First-principles data

| compound | space group | functional | result | experimental value |
|---|---|---|---|---|
| YSeS | P4/nmm | r2SCAN+rVV10 | mass density 5.24 g/cc; decomposition energy ΔE_d (compound minus competing phases) 40 meV atom⁻¹; E_coh per atom 5.30 eV/atom; DOS at the Fermi level 0.14 per eV per atom | - |
| Rb2RhH5 | P4/mmm | r2SCAN meta-GGA | mass density 3.34 g/cc; decomposition energy ΔE_d (compound minus competing phases) 58 meV atom⁻¹; E_coh per atom 2.64 eV/atom | - |
| LiFe2NbO6 | Fdd2 | r2SCAN meta-GGA | mass density 4.72 g/cc; decomposition energy ΔE_d (compound minus competing phases) 121 meV atom⁻¹; E_coh per atom 5.56 eV/atom | - |
| Li5Ni2H13 | P4/mmm | r2SCAN meta-GGA | mass density 1.70 g/cc; E_coh per atom 2.54 eV/atom | - |
| LiBaP | P63/mmc | r2SCAN meta-GGA | mass density 3.78 g/cc; decomposition energy ΔE_d (compound minus competing phases) -40 meV atom⁻¹; E_coh per atom 3.44 eV/atom | - |
| chalcopyrite CaGeN2 | - | r2SCAN meta-GGA | mass density 4.45 g/cc; E_coh per atom 4.68 eV/atom | - |
| Gd8Mg5Ni4 | P2/m | r2SCAN meta-GGA | mass density 6.24 g/cc; E_coh per atom 3.64 eV/atom; DOS at the Fermi level 0.745 per eV per atom | - |
| CsAu | Pm-3m | DFT (PBEsol) | mass density 7.664 g/cc; mean nearest-neighbor separation 3.594 Å; cell length a 4.150 Å; average Au-site bond length (8 nearest neighbors) 3.594 Å | density 7.065 g/cm³ (CsCl type), a = 4.262 Å (diffraction) |
| RhIrPt7B | R3m | r2SCAN meta-GGA | mass density 19.54 g/cc; E_coh per atom 5.93 eV/atom; DOS at the Fermi level 1.50 per eV per atom | - |
| Sm3MnFe2O9 | P1 | r2SCAN meta-GGA | mass density 7.31 g/cc; decomposition energy ΔE_d (compound minus competing phases) 27 meV atom⁻¹; DOS at the Fermi level 0.15 per eV per atom | - |
| KFeNiAs2 | P4/nmm | r2SCAN meta-GGA | mass density 4.82 g/cc; E_coh per atom 3.58 eV/atom; DOS at the Fermi level 0.46 per eV per atom | - |
| CsNaLa2O4 | P21/m | r2SCAN+rVV10 | mass density 5.50 g/cc; E_coh per atom 5.55 eV/atom | - |